First-principles data

La3Nb2P2N4 (space group I4/mmm) by DFT-r2SCAN => plasma frequency ω$_p$ 2.39 eV, r.m.s. Fermi speed 4.34 ×10⁵ m/s, ρ·λ 41.6 ×10⁻¹⁶ Ω m², smallest principal plasma frequency 0.59 eV, max. plasma freq. 2.90 eV, product of bulk resistivity and mean free path (ρ$_{0λ}$) along the optimal axis 29.2 ×10⁻¹⁶ Ω m²
Pnnm RuSb2(010) on P63/mmc ScAl3C3(0001) by r²SCAN+rVV10 with HSE06 band edges => valence band offset E$_v$(RuSb$_2$) − E$_v$(ScAl$_3$C$_3$) -0.286 eV, conduction band offset E$_c$(RuSb$_2$) − E$_c$(ScAl$_3$C$_3$) -0.495 eV
cubic In$_2$O$_3$, Cr$_{In}$ defect (site 1 of 2), 1/16 substitution by DFT-HSE06 (remark: doubtful: it includes the strain energy of another functional's geometry) => energy of substitution -1.4 eV
cubic Pd1 Ti2 W1 (space group Fm$\bar{3}$m) by DFT-PBEsol => density 10.59 g cm⁻³, energy relative to the most stable decomposition products 63 meV per atom, D(E$_F$) 0.38 per eV per atom
orthorhombic Bi1 Ca1 O4 Tl1 (space group Imma) by DFT-r2SCAN => occupation n_6p per Bi atom 1.3, centroid of the occupied Bi 6p PDOS (E$_{VBM}$ = 0) -4.07 eV, occupation n_2p per O atom 5.1, centroid of the occupied O 2p PDOS (E$_{VBM}$ = 0) -2.79 eV
hexagonal Fe1 Sb2 Sc6 (space group P$\bar{6}$2m) by DFT-r2SCAN => heat of formation -0.6 eV per atom
monoclinic Br6 Cs2 Mg1 Tl2 (space group C2/m) by r²SCAN+rVV10 shifted to the HSE06 gap => refractive index at 589 nm for light polarized at 56° to a 1.89, refractive index (589 nm, 33° from c) 1.94, refractive index for 589 nm light polarised parallel to the b-axis 1.94
Ca4Pd2Ag (space group Cm) by DFT-r2SCAN => nearest-neighbour bond length d(Pd–Ag) 2.82 Å, nearest-neighbour spacing d(Pd–Pd) 2.83 Å, nearest-neighbour bond length d(Ca–Pd) 2.91 Å, nearest-neighbour bond length d(Ca–Ag) 3.08 Å
C14H8N2Se3 (space group Pca21), at 4 GPa by HSE06+D3 => cell length a 14.62 Å, lattice constant b 12.27 Å, unit-cell parameter c 6.188 Å, density 2.639 g cm⁻³, nearest-neighbor distance averaged over all atoms 1.240 Å, minimum first-shell distance around N 1.321 Å [observed: C14H8N2Se3 (Pca21): a = 16.166, b = 12.751, c = 6.638 Å (296 K, diffraction, on the paper's own axes)]
orthorhombic Gd3 O7 Ta1 (space group Cmcm) by DFT-r2SCAN => total magnetic moment per atom 0.6 μB per atom
AgInSe$_2$(110) (I$\bar{4}$2d) on InAs(110) (F$\bar{4}$3m) by r²SCAN+rVV10 with HSE06 band edges (remark: not checked against measurements) => valence band offset E$_v$(AgInSe$_2$) − E$_v$(InAs) -0.46 eV, conduction band offset E$_c$(AgInSe$_2$) − E$_c$(InAs) 0.13 eV
CaF$_2$(110) (Fm$\bar{3}$m) on CaBr$_2$(110) (Pnnm) by r²SCAN+rVV10 with HSE06 band edges => valence band offset E$_v$(CaF$_2$) − E$_v$(CaBr$_2$) -0.86 eV, conduction band offset E$_c$(CaF$_2$) − E$_c$(CaBr$_2$) 2.75 eV
monoclinic Ba2 Hf3 S8 (space group C2/m) by r²SCAN+rVV10 => elastic stiffness constant C$_{44}$ 25.7 GPa, elastic stiffness constant C$_{55}$ 28.6 GPa, elastic stiffness constant C$_{66}$ 3.9 GPa, elastic stiffness constant C$_{15}$ -0.5 GPa, elastic stiffness constant C$_{25}$ 4.8 GPa, elastic stiffness constant C$_{35}$ 0.9 GPa
tetragonal Ge1 Pt6 Ta1 (space group P4/mmm) by optB88-vdW => density of states within about 0.2 eV of the Fermi energy 0.684 states/eV per atom
cubic Ag1 Sc1 Zn4 (space group F$\bar{4}$3m) by DFT-r2SCAN => ε′(633 nm) -17, imaginary part of the dielectric function at 633 nm 20
rhombohedral ordered Ba$_{0.5}$Sr$_{0.5}$Te (space group R$\bar{3}$m) by r²SCAN+rVV10 => heat of formation -2.1 eV per atom